DFT results

## tetragonal TiCu [P4/mmm], keeping the MoCu lattice
DFT-PBEsol results
net spin moment: 0.00 μ_B/atom

## cubic indium suboxide [Pn-3m]
DFT-r2SCAN results
lowest optical-branch frequency at the BZ center (negative for an imaginary mode): -84.86 cm-1

## CaCl2-type calcium bromide [Pnnm]
DFT-PBEsol results
static εr: 7.5

## cubic Nb3Os [Pm-3n], keeping the Mo3Os lattice
DFT-PBE results
electronic density of states near the Fermi level (within about 0.2 eV): 0.619 states/eV per atom

## hexagonal Zr4SnB2Te [P-6m2]
DFT-r2SCAN results
modulus of elasticity in shear: 79 GPa
modulus of elasticity: 193 GPa

## orthorhombic HoCu3Cl6 [Pmn2_1], spin polarisation off
DFT-r2SCAN results
remark: 4f levels left out
calculated minimum direct band gap: 2.77 eV

## tetragonal RbBiFe2O5 [P4/mmm]
r²SCAN+U results
maximum local moment m_max: 3.72 Bohr magnetons
net magnetization: 0.00 T
energy gain of the FM state over the most stable alternative spin configuration: -281 meV per magnetic atom

## tetragonal magnesium acetylide [P4_2/mnm]
DFT-HSE06 results
E_f: 0.41 eV/atom
experimental value: formation enthalpy 21 kcal/mol (298 K)

## tetragonal EuFe2Os2B4 [P-4]
DFT-PBE results
mass density: 10.79 g/cm^3
energy above the convex hull of competing phases: 0 meV/atom
cohesive energy: 6.31 eV/atom
DOS at EF: 0.38 per eV per atom

## rhombohedral Lu6WO12 [R-3]
DFT-r2SCAN results
mass density: 9.76 g/cm^3
energy above the convex hull of competing phases: -10 meV/atom
cohesive energy: 7.18 eV/atom

## hexagonal ruthenium aluminide [P-6m2], keeping the RuCu lattice
DFT-r2SCAN results
remark: without LO-TO splitting
highest Γ-point phonon frequency: 349 cm-1

## Tl3IF2 [P-3m1]
DFT-r2SCAN results
mass density: 7.94 g/cm^3
energy above the convex hull of competing phases: 79 meV/atom
cohesive energy: 2.97 eV/atom

## orthorhombic Li3AlP2 [Ibam]
LAK results
mass density: 1.82 g/cm^3
energy above the convex hull of competing phases: -67 meV/atom
experimental value: Li3AlP2 (orthorhombic): density 1.866 g/cm³ (calculated from X-ray cell)

## γ-germanium nitride, In_Ge (4-fold site), doped with 16.7% indium
r²SCANh results
calculated largest energy gap near the Fermi level: 2.036 eV
calculated occupied-unoccupied gap: 0.000 eV
net spin magnetisation per cell: 1 Bohr magnetons
maximum site-projected spin moment: 0.156 Bohr magnetons

## orthorhombic Ho2ReIrB4 [Pmn2_1]
DFT-PBE results
mass density: 12.44 g/cm^3
energy above the convex hull of competing phases: 35 meV/atom
DOS at EF: 0.33 per eV per atom

## orthorhombic Cs3RbPb4 [Pmn2_1]
DFT-r2SCAN results
mass density: 5.43 g/cm^3
energy above the convex hull of competing phases: 19 meV/atom
cohesive energy: 2.13 eV/atom

## orthorhombic Ta2CSi [Pmm2]
MACE-MPA-0 (machine-learned potential) results
lowest optical-branch frequency at the BZ center (negative for an imaginary mode): 74.51 cm-1

## hexagonal KAuPo [P6_3/mmc]
DFT-r2SCAN results
E_f: -0.64 eV/atom

## orthorhombic NaVCl3 [Cmcm]
r²SCAN+U results
maximum local moment m_max: 2.44 Bohr magnetons
net magnetization: 0.00 T
energy gain of the FM state over the most stable alternative spin configuration: -117 meV per magnetic atom

## triclinic Na2TlAs5S9 [P1]
r²SCAN+rVV10 results
mass density: 3.66 g/cm^3
cohesive energy: 3.24 eV/atom

## YBiMn2O6 [Pmc21]
DFT-r2SCAN results
maximum local moment m_max: 3.25 Bohr magnetons
net magnetization: 0.00 T
energy gain of the FM state over the most stable alternative spin configuration: -1.4 meV per magnetic atom

## orthorhombic GdNb2B2H4 [Cmmm]
DFT-r2SCAN results
mass density: 7.32 g/cm^3
cohesive energy: 4.85 eV/atom
DOS at EF: 0.291 per eV per atom

## hexagonal V5Sn3Sb [P6_3/mcm]
DFT-PBEsol results
remark: the magnetic order is undecided
net spin moment: 0.29 μ_B/atom

## cadmium telluride, (001) in-plane biaxial strain of +2%
DFT (LDA) results
volume per atom: 33.0 Å³ per atom
experimental value: unstrained CdTe (F-43m): volume 34.01 Å³/atom (diffraction)